Simulation summary

formula	space group	case	method	remark	V/N [Å^3/atom]	expt.
LaIn2O4I	P4/mmm	-	r2SCAN+D3(BJ)-ATM	-	18.2	-
PdNi2Cd3	P4/mmm, tetragonal	-	SevenNet-0 (machine-learned potential)	-	16.0	-
V2Mo6Al	C2/m	-	r2SCAN meta-GGA	-	15.0	-
FrRb3Br4	Cmmm	-	r2SCAN meta-GGA	-	44.2	-
Au2ZnSb	C2/m, monoclinic	-	r2SCAN meta-GGA	-	19.7	-
AgIn5	I4/mcm	-	HSEsol	-	24.1	-
W2SiGe	Cmmm, orthorhombic	-	r2SCAN meta-GGA	-	14.9	-
Ca3Zn3BiSb2H3	R3, rhombohedral	-	PET-MAD-S 1.6+D3(BJ) (machine-learned potential)	-	19.4	-
CO2	R-3m	-	HSE06+D3	doubtful: two programs disagree under rVV10	15.4	CO2 (Pa-3): volume 14.82 Å³/atom (150 K, diffraction)
Fe7Pt	Im-3m, cubic	-	r2SCAN meta-GGA	-	12.4	-
TiAl3-type Pd3In	I4/mmm	+1% biaxial strain in the (110) plane	PET-OMAD-S (machine-learned potential)	-	15.8	-
PS2	C2/m, monoclinic	-	rev-vdW-DF2	-	21.1	-
CsAg2AuBr8	P-1	-	r2SCAN+rVV10	-	31.4	-
BiGeRuO7	P1, triclinic	-	r2SCAN+rVV10	-	12.5	-
Ni2AuZn	P4/mmm	at 2.5 GPa	HISS	doubtful: the cell isn't fully relaxed	13.7	-
Y2AgAu3Al4	P-4m2, tetragonal	-	r2SCAN meta-GGA	-	19.5	-
CoCuAl	Imma	-	MACE-MPA-0 (machine-learned potential)	-	12.6	-
MnFeSbO6	P4_2nm, tetragonal	-	r2SCAN+U	-	10.5	-
Cd2MnPaO6	P-1, triclinic	-	r2SCAN+U	-	13.3	-
Na3YPa2Te6	C2/m	-	r2SCAN+rVV10	-	31.3	-
TaPd9Ga2	I4/mmm, tetragonal	ordered I4/mmm structure with 67% unlike-atom pairs	r2SCAN meta-GGA	-	14.8	-
MgZnSn2P3Sb	P1, triclinic	-	BEEF-vdW	-	26.8	-
TeSeO6	R-3, rhombohedral	-	DFT (PBEsol)	-	10.6	-
CdZn3S3Se	Cm	-	r2SCAN meta-GGA	-	21.6	-
XeF4 (xenon tetrafluoride)	I4/m, tetragonal	-	HSE06+D3	-	17.0	-
RbAu (rubidium auride)	Fm-3m, cubic	-	r2SCAN meta-GGA	-	42.2	RbAu (Pm-3m): volume 34.64 Å³/atom (diffraction)
Sc2Mn17	P1, triclinic	-	r2SCAN meta-GGA	-	15.6	-
K2GaYO4	P2/m, monoclinic	-	r2SCAN+rVV10	-	13.9	-
YInSc2Al2N6	Cm, monoclinic	-	r2SCAN meta-GGA	-	11.1	-
Y2Hf2Cu2O	I4/mmm	-	r2SCAN meta-GGA	-	18.9	-
CsPO2	P3_121, trigonal	-	DFT (PBEsol)	-	22.2	-
Au5Ga2Bi2	P-1, triclinic	-	r2SCAN meta-GGA	-	23.3	-